Simulation summary

CaLaAlGeN4 (space group #82) | an estimate of Ce³⁺'s light (PBEsol ΔSCF and a learned potential's force constants, scaled to measurement) | estimated Ce³⁺ 5d–4f photoluminescence (PL) energy 2.44 eV
PrAlH6 (space group R-3m) | r2SCAN | electron effective mass in the ab plane 0.24 m_e | electron effective mass along c 0.91 m_e
InGa3N2As2(11-20) slab (space group #160), 3.6 Å slab | LDA (remark: doubtful: it includes the strain energy of another functional's geometry) | γ_surf 0.20 J/m^2
cubic Si(100) deposited on tetragonal TlSe(110) | r2SCAN+rVV10 | minimum interfacial distance 2.26 Å | potential step due to the interface dipole 0.78 eV
C38H18O12S2 (space group #2) | r2SCAN+rVV10 | electron effective mass m_e* at 16° to [11−1] 1.8 m_e | effective electron mass at 20° to the b* axis 5.9 m_e | electron effective mass at 19° from the a axis 18 m_e
tetragonal Sr2ZnMoO6, N_O, 4e (0, 0, 0.26), under optimal growth conditions for forming this defect | r2SCAN with HSE06 band edges | ΔE_f(q = +3) with the Fermi energy at the VBM -2.09 eV | ΔE_f(q = +2) with the Fermi energy at the VBM -0.90 eV | ΔE_f(q = -1) with the Fermi energy at the VBM 4.01 eV
Sr4Ca (space group #12) | r2SCAN | cohesive energy E_c 1.84 eV per atom | D_calc 2.41 g/cm³
Tl2HgGeTe4 (space group #121) | r2SCAN+rVV10 and r2SCAN | ⟨ε_∞⟩ 14.04
MgSc2SiO6 (space group #146) | LDA | E_form -3.52 eV per atom
Mg2HfPd3 (space group #123) | r2SCAN | V/N 16.8 Å³/atom
Ga3PAs2 (space group #156), +1.5% strain applied along the [0001] axis | MACE-MPA-0+D3(BJ) (machine-learned potential) | strain energy 1.933 meV atom⁻¹ | longitudinal stress in uniaxial tension (+) or compression (−) 1.880 GPa
P-62m Pd2Si(10-10) on P4mm BaTiO3(110) | r2SCAN+rVV10 | minimum interfacial distance 1.67 Å | potential step due to the interface dipole 1.08 eV
TaAs (space group I41md), neutral Ta vacancy, Ta-rich | r2SCAN | unrelaxed E_form 3.41 eV | change in total magnetic moment 0.0 μ_B
hexagonal lanthana, Ge_La–Y_La | HSE06 (remark: Ge_La–Y_La(-1) has rearranged away from the named sites; the host may rearrange around Ge_La–Y_La(-1)) | metastable (0/-) acceptor level above the valence band 2.72 eV | metastable (0/-) acceptor level below the conduction band 2.59 eV | metastable (-/2-) double acceptor level above the valence band 4.85 eV | metastable (-/2-) double acceptor level below the conduction band 0.46 eV
Sc6PtTe2 (space group #189) | r2SCAN | total magnetic moment per atom 0.06 μB/atom
Ba2TbNbO6 (space group #87) | revPBE+D3 (remark: 4f levels left out) | theoretical band gap 3.18 eV
CuNiO2 (space group C2/m), at 600 K | r2SCAN+U | lattice thermal conductivity along the a axis 10 W/m·K | b-direction phonon thermal conductivity k_ph 14 W/m·K | κ_L along c 13 W/m·K
Mg3CdTe4 (space group #215) | r2SCAN+rVV10 | hull distance 2 meV atom⁻¹ | cohesive energy E_c 3.00 eV per atom | D_calc 4.29 g/cm³ | formation energy with SOC -0.890 eV per atom
Sr6InGa2 (space group Immm) | r2SCAN | saturation magnetic polarisation J_s 0.011 T | spin polarization at the Fermi level 7 %
2H delafossite silver aluminate, -1.5% (11-20) biaxial strain | r2SCAN | V/N 10.8 Å³/atom [observed: unstrained AgAlO2 (P63/mmc): volume = 11.09 Å³/atom (diffraction)]
BaCuPuTe3 (space group #63) | r2SCAN+rVV10 shifted to the HSE06 gap | refractive index n along [100] at λ = 589 nm 3.04 | RI at 589 nm (along b) 3.03 | RI at 589 nm (along c) 2.81
ScMgNi (space group #63) | r2SCAN | resistivity–mean free path product along the worst axis 13.9 ×10⁻¹⁶ Ω m²
Sc4CuC2Sb (space group #187), neutral V_Sc (site 2 of 2), supercell of 32 atoms | PBEsol | density of states N(E) averaged over approximately E_F ± 0.4 eV 0.382 states/eV per atom
Nb12WAl3 (space group Pmmm) | r2SCAN | B_0 177 GPa